DFT results

At the r2SCAN level, Ag2GeSeS2 in No. 36 (remark: without LO-TO splitting) shows a highest optical phonon frequency at Γ of 405 cm^-1. At the r2SCAN level, barium triselenide in No. 113 (with the lattice vectors of BaTe3) (remark: without LO-TO splitting) shows a highest optical phonon frequency at Γ of 241 cm^-1. At the HSE06 level, Mn3Nb2Sc in No. 123 (at 8 GPa) (remark: doubtful: the cells may be in different spin or electronic states, so their differences needn't come from the stated change; without LO-TO splitting) shows a highest optical phonon frequency at Γ of 252 cm^-1. At the r2SCAN+rVV10 level, GaLa5Se8 in No. 82 (remark: without LO-TO splitting) shows a highest optical phonon frequency at Γ of 174 cm^-1. At the N12 level, rocksalt indium monotelluride (-3% strain along [111], no Poisson relaxation) (remark: without LO-TO splitting) shows a highest optical phonon frequency at Γ of 84 cm^-1. At the PBEsol level, Rb3TeF in No. 221 (biaxial ε_∥ = +2%, (001) plane) (remark: without LO-TO splitting) shows a highest optical phonon frequency at Γ of 201 cm^-1. According to PBEsol, Z-phase CrTaN in No. 129 (remark: without LO-TO splitting) has a highest optical phonon frequency at Γ of 592 cm^-1. According to GFN1-xTB (tight binding), In2AlGa3N6 in P1 (remark: without LO-TO splitting) has a highest optical phonon frequency at Γ of 509 cm^-1. According to LDA, NiK2Cl4 in No. 123 (remark: without LO-TO splitting) has a highest optical phonon frequency at Γ of 388 cm^-1. At the Stillinger-Weber (force field) level, HgZn4Te5 in I-4m2 (at 4 GPa) (remark: without LO-TO splitting) shows a highest optical phonon frequency at Γ of 293 cm^-1. At the r2SCAN+rVV10 level, Hf5Ba6S16 in No. 139 (remark: without LO-TO splitting) shows a highest optical phonon frequency at Γ of 428 cm^-1. According to BLYP, LaCoIr in Imma (remark: without LO-TO splitting) has a highest optical phonon frequency at Γ of 179 cm^-1. Experiment gives unstrained BiVO4 (I41/amd) a highest zone-centre phonon of 858 cm⁻¹ (Raman). At the PBEsol level, dreyerite (BVO) (biaxial ε_∥ = -1.6%, (001) plane) (remark: without LO-TO splitting) shows a highest optical phonon frequency at Γ of 877 cm^-1. At the SG4 level, Zn2Cd2S3Te in No. 160 (remark: without LO-TO splitting) shows a highest optical phonon frequency at Γ of 326 cm^-1. At the r2SCAN level, AlGa2BSb4 in No. 111 (remark: without LO-TO splitting) shows a highest optical phonon frequency at Γ of 470 cm^-1. According to r2SCAN+U+rVV10, InGaTiF6 in C2 (remark: has imaginary modes; without LO-TO splitting) has a highest optical phonon frequency at Γ of 596 cm^-1.